Simulation summary

When iodine trichloride (P-1) (pressure: 1.5 GPa) is calculated with r2SCAN+D3(BJ), the atomic volume is 27.1 Å^3/atom. In the lab, ICl3 (P-1) at ambient pressure shows a volume of 29.24 Å³/atom (123 K, diffraction).
When Y2NiZnSi2 (Pmm2) is calculated with r²SCAN, the unsigned quadrupole coupling constant (QCC) of Zn is 8.78 MHz and the Zn NQR frequency ν_NQR (highest line) is 2.58 MHz.